Calculated properties

formula; symmetry; system; method; remark; result; measured
Mg1 O3 V1; Cc; -; r²SCAN+U; -; net spin moment 0.2 μ_B/atom; -
cesium cyanide; R3m; -; r²SCAN+rVV10; -; E_form -0.4 eV/atom; CsCN (Pm-3m): formation enthalpy = -27 kcal/mol (298 K)
I1 K3 O1; Pm-3m; -; r²SCAN+rVV10; -; E_form -1.4 eV/atom; -
As1 Na1 Se2; Cc; -; HSE06; -; theoretical band gap 1.9 eV; As1 Na1 Se2 (Pc): band gap = 1.75 eV (powder, optical absorption edge)
Au1 Ra1; Pm-3m; wavelength: 633, thickness: 10; PBEsol; -; "b* color value (+ yellow, − blue) 33; C* (CIE L*C*h) 33; solar absorptance of a flat surface 47 %; luminous transmittance in daylight (10 nm film) 55 %; width of the hyperbolic energy window 0.00 eV; polarised reflectance contrast ΔR at 633 nm 0 points"; -
D022 vanadium trialuminide; I4/mmm; -2.4% uniaxial strain along [110]; r2SCAN; -; frequency of the lowest Γ-point optical mode (negative values denote imaginary frequencies) 232.1 cm⁻¹; -
LiBaSb; P63/mmc; -; HSEsol; -; theoretical band gap 1.1 eV; -
C2 Hf2 N1 Nb1; I4mm; -; PBEsol; without LO-TO splitting; highest Γ-point phonon frequency 624 cm⁻¹; -
B19 WIr; Pmma; -; PET-OMAD-S (machine-learned potential); -; bulk elastic modulus 333 GPa; -
Al1 K1 O6 Si2; P21; -; r²SCAN, of the electrons alone, at long wavelengths; -; "real part of the refractive index 1.501; optical anisotropy Δn 0.012"; "Al1 K1 O6 Si2 (leucite, I41/a): refractive index = 1.509 (at 589 nm, natural crystal, slightly sodic); Al1 K1 O6 Si2 (leucite, tetragonal, I41/a): size of the birefringence = 0.001 (at 589 nm, uniaxial positive)"
Rb2PoO3; P21/c; temperature: 300; Boltzmann equation in r²SCAN; -; "r2SCAN direction-averaged lattice thermal conductivity κ_L at room temperature 0.94 W m⁻¹ K⁻¹; minimum principal component of κ_ph(300 K) from the BTE at the r²SCAN level 0.77 W m⁻¹ K⁻¹; max-to-min anisotropy ratio of the phonon thermal conductivity at room temperature from r²SCAN BTE calculations 1.38; average frequency-normalised phonon linewidth at room temperature (Boltzmann transport, r2SCAN) 4.9 %; r2SCAN BTE coherent share of κ_lat at room temperature 20 %"; -
α-CsPbI3; Pm-3m; -; LAK; -; mean atomic volume 53 Å^3/atom; CsPbI3 (Pnma): volume = 44.51 Å³/atom (295 K, diffraction)
Ti3TcC2As2; P3m1; -; PBEsol; -; net spin moment 0.0 μ_B/atom; -
Mg1 O4 V2; P1; -; r²SCAN+U; -; E_form -2.7 eV/atom; -
As1 Cr1 Ti1; P-62m; double counting: fixed, kelvin: 600; PBEsol+DMFT at 600 K with a fixed double counting; -; magnetic-ion PDOS normalized to the total DOS at the poorer DMFT gap edge (0 when the gap is absent or determined by a wide band) 0.0 %; -
Rb2CrF6; Fm-3m; -; PBE; -; E_form -2.8 eV/atom; -
Lu2 Na1 Nb1 O6; Pc; -; HSE06; -; net spin moment 0.0 μ_B/atom; -
ordered RbI0.75Br0.25; Pm-3m; -; HSE06; -; theoretical minimum direct energy gap 5.01 eV; -
Li2ICl; P3m1; -; r2SCAN; -; "crystallographic density D_x 2.76 g/cm³; formation energy with respect to competing phases 39 meV atom⁻¹; cohesive energy E_c 3.12 eV/atom"; -
MoIn4S2; P3m1; -; r²SCAN+rVV10; -; mean atomic volume 23 Å^3/atom; -
samarium vanadate; P21/c; -; r2SCAN; 4f levels left out; theoretical minimum direct energy gap 3.87 eV; -
rutile stannic oxide; P42/mnm; started as rutile; PBEsol; -; "shear modulus (VRH average) 88.18 GPa; Young's modulus (Voigt–Reuss–Hill average) 229.5 GPa; second-order elastic constant C11 230.4 GPa; second-order elastic constant C12 163.1 GPa; second-order elastic constant C13 144.3 GPa"; shear modulus = 101.8 GPa (cassiterite (rutile structure), 298 K, isotropic average), Young's modulus = 263 GPa (298 K), C11 = 261.7 GPa (single crystal), C12 = 177.2 GPa (single crystal), C13 = 155.5 GPa (single crystal)
disodium tellurite; Cc; -; G0W0@r²SCAN; -; "minimum over k of E_c(k) − E_v(k) in r2SCAN-based G0W0 5.34 eV; offset of the smallest direct gap above the band gap in G0W0 starting from r2SCAN 0.00 eV"; -
V_O3 (threefold site) adjacent to Ge in ZrO2 with Δμ(O) = −3.9 eV; -; -; VASP (PBEsol, Makov-Payne); -; "E_opt of the first trapped electron 2.75 eV; effective U -0.477 eV; binding energy 0.510 eV"; -